First-principles data

Re3PtS4Te4 (space group R3m)
functional: MACE-MPA-0 (machine-learned potential)
bulk modulus B: 44 GPa

C15 Cr2Nb
functional: revPBE+D3
bulk modulus B: 248 GPa
experiment: bulk modulus 229.4 GPa (experiment quoted from Chu et al. 1995)

K2NaAlP2 (space group Ibam)
functional: r2SCAN meta-GGA
bulk modulus B: 28 GPa

orthorhombic Ga3Zn3Zr2 (space group Pmmm)
functional: r2SCAN meta-GGA
bulk modulus B: 113 GPa

orthorhombic ZrAl4GeS10 (space group Amm2)
functional: SevenNet-0 (machine-learned potential)
bulk modulus B: 71 GPa

rhombohedral Ru5Zr2Si3 (space group R-3m)
functional: DFT (PBEsol)
bulk modulus B: 245 GPa

InSb (indium antimonide)
functional: r2SCAN meta-GGA
bulk modulus B: 43 GPa
experiment: bulk modulus 48.31 GPa

tetragonal Pd2Pt2Co (space group I4/mmm)
functional: EAM (force field)
bulk modulus B: 240 GPa